formula & space group & case & functional & remark & result & experiment \\
\hline
CsHgSbSe3 & Cmcm & - & HSE06 hybrid DFT & - & calculated E$_{g}$ 0.97 eV & band gap = 1.6 eV (powder, diffuse reflectance) \\
AuGa & P63/mmc & - & r2SCAN meta-GGA & - & density 11.84 g/cm^3; energy relative to competing phases 27 meV per atom; cohesive energy 3.32 eV per atom; DOS at the Fermi level 0.33 per eV per atom & - \\
rhombohedral Zr$_{6}$SiI$_{12}$ & R$\bar{3}$, #148 & - & r2SCAN+rVV10 & - & density 5.52 g/cm^3; energy relative to competing phases 65 meV per atom; cohesive energy 4.11 eV per atom & - \\
alpha-GeTe & - & -1.6% biaxial strain in the (0001) plane & SCAN & - & energy difference ΔE with respect to the unstrained lattice 4.542 meV per atom; average in-plane stress (σ$_{xx}$ + σ$_{yy}$)/2 (tensile > 0) -1.753 GPa & - \\
tetragonal intermetallic Mg$_{5}$Ga$_{3}$ & I4/mcm, #140 & - & r2SCAN meta-GGA & - & formation energy per atom -0.12 eV per atom & - \\
trigonal scandium gallium hafnium sulfide (ScGaHfS$_{5}$) & P$\bar{3}$m1, #164 & - & r2SCAN+rVV10 & - & cell volume per atom 21.9 Å³ per atom & - \\
orthorhombic calcium praseodymium magnesium germanide (Ca$_{2}$PrMg$_{4}$Ge$_{4}$) & Immm, #71 & (121) facet & r2SCAN meta-GGA & - & surface formation energy 0.73 J/m² & - \\
BaCa6O7 & Immm & - & HSE06 hybrid DFT & - & cell volume per atom 14.9 Å³ per atom & - \\
monoclinic ordered Sn$_{0.5}$Ge$_{0.5}$Se$_{2}$ & P2/m, #10 & two-dimensional (2D) nanosheet, 2 layers & PBE+D3(BJ) & - & cleaving energy 0.38 J/m² & - \\
trigonal BaNbO$_{2}$N & P3$_{1}$21, #152 & - & DFT (PBE) & - & density 6.41 g/cm^3; energy relative to competing phases -24 meV per atom; cohesive energy 6.34 eV per atom & - \\
KZn4P3 & #166 & - & r2SCAN meta-GGA & - & m$_{e}$* 0.35 m_e & - \\
Ca2TeSe & P4/nmm & - & HSE06 hybrid DFT & - & calculated direct band gap 2.41 eV & - \\
monoclinic TaO(PO$_{4}$) & P2$_{1}$/c, #14 & - & r2SCAN meta-GGA & - & formation energy per atom -2.79 eV per atom & - \\
cubic intermetallic LiCaAuSn & F$\bar{4}$3m, #216 & - & r2SCAN meta-GGA & - & net spin moment 0.00 μB per atom & - \\
CoPS & P213 & - & HSE06 hybrid DFT & - & calculated direct band gap 2.47 eV & - \\
orthorhombic strontium silver hydride (SrAgH) & Cmcm, #63 & - & r2SCAN meta-GGA & - & calculated E$_{g}$ 0.00 eV & - \\
trigonal ordered Mg$_{0.5}$Zn$_{0.5}$O & P3m1, #156 & - & DFT-LDA & - & calculated E$_{g}$ 1.83 eV & Mg0.5Zn0.5O (alloy): band gap = 4.5 eV (film) \\
tetragonal barium cadmium antimonide (BaCdSb$_{2}$) & I4/mmm, #139 & - & r2SCAN meta-GGA & - & calculated E$_{g}$ 0.00 eV & - \\
tetragonal aluminum vanadium oxide (AlV$_{2}$O$_{4}$) & I4$_{1}$/amd, #141 & - & r2SCAN+U & - & density 4.53 g/cm^3; energy relative to competing phases -51 meV per atom; DOS at the Fermi level 0.12 per eV per atom & - \\
LiCo3C & Pm-3m & - & r2SCAN meta-GGA & - & density 6.11 g/cm^3; energy relative to competing phases 180 meV per atom; cohesive energy 4.53 eV per atom; DOS at the Fermi level 0.32 per eV per atom & - \\
orthorhombic RbCu$_{2}$I$_{2}$Br & Cmcm, #63 & - & r2SCAN+rVV10 & - & formation energy per atom -0.75 eV per atom & - \\
monoclinic Al$_{3}$As$_{2}$Sb & Cm, #8 & +3% biaxial strain in the (001) plane & GW (G0W0@PBE) & - & calculated E$_{g}$ 1.58 eV & - \\
rhombohedral tantalum vanadium carbide (TaVC$_{2}$) & R3m, #160 & - & DFT (PBEsol) & - & direction-averaged ρλ 11.09 10⁻¹⁶ Ω m²; ρ$_{0λ}$ within the basal plane 10.33 10⁻¹⁶ Ω m²; ρλ along the c-axis 13.03 10⁻¹⁶ Ω m²; VRH Poisson's ratio 0.354; polycrystalline longitudinal elastic wave velocity v$_{l}$ 6.083 km s⁻¹; aggregate shear-wave velocity V$_{S}$ 2.895 km s⁻¹ & - \\
cubic K3Bi & Fm-3m & - & r2SCAN+rVV10 & - & cell volume per atom 38.8 Å³ per atom & K3Bi (P63/mmc): volume = 45.17 Å³/atom (diffraction) \\
trigonal intermetallic PdPtSn$_{2}$ & P$\bar{3}$m1, #164 & - & DFT (PBEsol) & - & softest optical mode frequency at q = 0 (negative if unstable) 94.30 1/cm; 300 K lattice-scattering resistivity in the basal plane 6.901 μΩ cm; phonon-limited resistivity along the c axis at room temperature 18.05 μΩ cm; λ$_{ep}$ 0.381; electron mean free path at room temperature 12.31 nm & - \\
tetragonal calcium indium telluride (CaIn$_{2}$Te) & I4/mmm, #139 & - & r2SCAN+rVV10 & - & density 5.38 g/cm^3; energy relative to competing phases 262 meV per atom; cohesive energy 3.20 eV per atom; DOS at the Fermi level 0.41 per eV per atom & - \\
rhombohedral chromium nickel silicide (CrNi$_{3}$Si$_{4}$) & R3, #146 & - & DFT (PBE) & - & calculated E$_{g}$ 0.00 eV & - \\
cubic manganese iron gallium oxide (MnFeGa$_{4}$O$_{8}$) & F$\bar{4}$3m, #216 & -2.4% uniaxial strain along [110] & PET-OMat-S (machine-learned potential) & not the ground state & energy difference ΔE with respect to the unstrained lattice 3.382 meV per atom; uniaxial stress σ (positive in tension) -4.057 GPa & - \\
tetragonal KBa$_{2}$SnS$_{4}$Cl & I4/mcm, #140 & - & r2SCAN+rVV10 & - & net spin moment 0.00 μB per atom & - \\
orthorhombic intermetallic Li$_{2}$RuZn & Pmmm, #47 & - & r2SCAN meta-GGA & - & calculated E$_{g}$ 0.00 eV & - \\
orthorhombic lutetium tungsten oxide (Lu$_{2}$WO$_{6}$) & Aea2, #41 & - & HSE06 hybrid DFT & - & calculated E$_{g}$ 4.01 eV & - \\
MnGe(BO3)2 & R-3 & - & r2SCAN+U & - & density 4.42 g/cm^3; energy relative to competing phases -13 meV per atom & - \\